First-principles data

[GGA-PBEsol] B1 lead telluride, (001) in-plane biaxial strain of +0.5%: lowest Γ-point phonon frequency excluding acoustic modes (imaginary reported as negative) = 38.26 cm-1
[GGA-PBEsol] ordered AlAs0.5Sb0.5 in #115, (001) in-plane biaxial strain of +1%: lowest Γ-point phonon frequency excluding acoustic modes (imaginary reported as negative) = 75.78 cm-1
[GGA-PBEsol] CoTi in #221, (001) in-plane biaxial strain of -0.75%: lowest Γ-point phonon frequency excluding acoustic modes (imaginary reported as negative) = 235.6 cm-1
[GGA-PBEsol] CrB-type niobium monoboride, uniaxial [010] strain of +1%, laterally clamped: lowest Γ-point phonon frequency excluding acoustic modes (imaginary reported as negative) = 226.8 cm-1, λ_ep = 0.238, electron MFP at 300 K = 16.14 nm
[MEAM (force field)] rock-salt titanium carbide in #225, (110) in-plane biaxial strain of +1.6%, no out-of-plane cell relaxation: lowest Γ-point phonon frequency excluding acoustic modes (imaginary reported as negative) = 685.1 cm-1
[MACE-MPA-0 (machine-learned potential)] NiGa2 in P-3m1, on the lattice of NiAl2: lowest Γ-point phonon frequency excluding acoustic modes (imaginary reported as negative) = 77.97 cm-1
[SevenNet-0+D3(BJ) (machine-learned potential)] half-Heusler TiNiSn in F-43m, +2.25% biaxial strain in the (001) plane: lowest Γ-point phonon frequency excluding acoustic modes (imaginary reported as negative) = 173.0 cm-1
[GGA-PBEsol] 6H-SiC in P63mc: lowest Γ-point phonon frequency excluding acoustic modes (imaginary reported as negative) = 139.6 cm-1, average lattice thermal conductivity at 300 K = 364.4 W/(m·K), in-plane (⊥ c) lattice thermal conductivity at 300 K = 413.5 W/(m·K), c-axis lattice thermal conductivity at 300 K = 266.3 W/(m·K), mean κ_lat of the monoisotopic crystal at T = 300 K = 411.6 W/(m·K) [experimental value: thermal conductivity = 490 W/(m K) (6H, 293 K, doping 1e17 cm-3), thermal conductivity = 4.9 W/(cm K) (6H, single crystal, in the basal plane, 300 K, n-type, N impurity 1e17 per cm3, longitudinal heat flow), thermal conductivity = 273 W/(m K) (6H, single crystal, along c, 300 K, semi-insulating)]
[MACE-MPA-0 (machine-learned potential)] RhRu in #166: lowest Γ-point phonon frequency excluding acoustic modes (imaginary reported as negative) = 105.4 cm-1
[GGA-PBEsol] AgSb in #187: lowest Γ-point phonon frequency excluding acoustic modes (imaginary reported as negative) = 54.52 cm-1
[GGA-PBEsol] O3-LCO, (0001) in-plane biaxial strain of +1.2%: lowest Γ-point phonon frequency excluding acoustic modes (imaginary reported as negative) = 235.3 cm-1, average lattice thermal conductivity at 300 K = 24.61 W/(m·K), in-plane (⊥ c) lattice thermal conductivity at 300 K = 33.37 W/(m·K), c-axis lattice thermal conductivity at 300 K = 7.090 W/(m·K), mean κ_lat of the monoisotopic crystal at T = 300 K = 25.01 W/(m·K) [experimental value: unstrained LiCoO2 (R-3m): thermal conductivity = 4 W/(m K) (polycrystal, 280 K, steady-state)]
[SevenNet-l3i5 (machine-learned potential)] MnFe2Ni9 in P4/mmm: lowest Γ-point phonon frequency excluding acoustic modes (imaginary reported as negative) = 96.11 cm-1